* FeCoAs [P-62m]: r2SCAN rms thermal displacement of Fe atoms parallel to c at 298 K 0.076 Å, Fe RMS displacement ⊥ c at 298 K 0.094 Å, rms thermal displacement of Co atoms parallel to c at 298 K 0.083 Å, Co RMS displacement ⊥ c at 298 K 0.067 Å, rms thermal displacement of As atoms parallel to c at 298 K 0.075 Å, As RMS displacement ⊥ c at 298 K 0.070 Å
* Sr3La2Co4FeO15 [#1]: r2SCAN+U (remark: metallic, and in good metals electrons carry most of the heat) θ_D 537 K, glass limit of κ_lat 1.5 W/m·K
* AgSn2(PO4)3 [#167]: r2SCAN computed smallest direct band-gap energy E_g,dir 3.06 eV, computed SOC-corrected band gap 2.97 eV
* Zn3TiGe2O9 [#147]: r2SCAN optical dielectric constant calculated with r2SCAN 4.56
* Hg3Zn2S5 [Cm]: EV93 hole eff. mass (directional harmonic avg.) 0.302 m₀
* orthorhombic PdS2 [Pbca]: r2SCAN-L volume per atom 20 A^3/atom; vs expt.: volume = 18.99 Å³/atom (diffraction)
* KNaFeCl4 [#4]: r2SCAN+U+rVV10 Weiss constant θ -11 K
* RbHgScF6 [P312]: HSE06+BSE lowest direct exciton binding energy 2.224 eV, lowest dipole-allowed exciton energy 3.190 eV, RI at 589 nm (incl. excitons) 1.580